Simulation summary

* stishovite (SiO<sub>2</sub>) in P4<sub>2</sub>/mnm: DFT-PBEsol lowest optical phonon at the zone centre (negative if imaginary) 211.6 cm⁻¹, mean lattice thermal conductivity at 300 K 80.50 W/(m K), lattice thermal conductivity across the c axis at 300 K 62.93 W/(m K), lattice thermal conductivity along the c axis at 300 K 115.6 W/(m K), mean lattice thermal conductivity at 300 K with a single isotope of each element 82.22 W/(m K); vs measured: thermal conductivity 80 W/(m K) (single crystal, 295 K, time-domain thermoreflectance)
* vacancy-ordered double perovskite Cs<sub>2</sub>SnBr<sub>6</sub>: DFT-PBEsol lowest optical phonon at the zone centre (negative if imaginary) 30.23 cm⁻¹
* (112) SmPt2Si2 surface in P4/nmm: DFT (r2SCAN) work function 4.14 eV
* ZrBeSi in P6<sub>3</sub>/mmc, under biaxial strain of -3% in the (11-20) plane, other dimensions fixed: PET-MAD-S 1.6 (machine-learned potential) lowest optical phonon at the zone centre (negative if imaginary) 198.5 cm⁻¹
* 3C-SiC in F-43m, -2.4% uniaxial strain along [110]: DFT-PBEsol lowest optical phonon at the zone centre (negative if imaginary) 789.3 cm⁻¹
* LaTaO4 in C2/c: DFT (r2SCAN) (remark: with a line 86% as strong at 311 cm⁻¹) strongest Raman line between 120 and 400 cm⁻¹ 335 cm⁻¹
* Ti<sub>3</sub>CO<sub>2</sub> in C2/m: DFT-PBE density 5.16 g/cm³, energy above competing phases -20 meV/atom, cohesive energy 6.97 eV/atom, states at Fermi level 0.51 per eV per atom
* LiAg2Al5 in R-3m: DFT (r2SCAN) volume 16.1 Å³/atom